Ni7In2GaAs2 in C2/m, monoclinic by r2SCAN meta-GGA → volume 15 Å³/atom
Ba3Sn2As4 in P21/c, monoclinic by r²SCAN+rVV10 → volume 33 Å³/atom; vs measured: volume 32.65 Å³/atom (diffraction)
stannite copper zinc germanium sulfide in I-42m, tetragonal by HSE06 hybrid DFT → volume 19 Å³/atom
Sr3Ni4As4 in Immm, orthorhombic by r²SCAN+rVV10 → volume 19 Å³/atom
SrCuVSe3 in P21/m, monoclinic by r2SCAN meta-GGA → volume 22 Å³/atom
Mg2Pd3As in R-3m, rhombohedral by HSE06 hybrid DFT → volume 17 Å³/atom
Sr6AgAl in I4/mmm, tetragonal by r2SCAN meta-GGA → volume 43 Å³/atom
Mo2Ag2Cu in I4mm, tetragonal by optB88-vdW → volume 16 Å³/atom
Sr2BeN2 in I4/mmm, tetragonal by r2SCAN meta-GGA → volume 17 Å³/atom
alpha-calcium nitride by r2SCAN meta-GGA → volume 19 Å³/atom
Na3Ag3Sb2 in R-3m, rhombohedral by HSE06 hybrid DFT → volume 26 Å³/atom
LaTaGe in P4/nmm, tetragonal by HSE06 hybrid DFT → volume 23 Å³/atom
pyrite-type GeN2 in Pa-3, cubic by MS-PBEl → volume 9 Å³/atom
Na3SmDy2Se6 in C2/m, monoclinic by r²SCAN+rVV10 → volume 25 Å³/atom
RbKHfTe3 in P21/m, monoclinic by r²SCAN+rVV10 → volume 36 Å³/atom
ordered Mg0.2Cd0.8O in I4/m, tetragonal, ε_biax = -1% in the (100) plane by SevenNet-0 (machine-learned potential) → volume 13 Å³/atom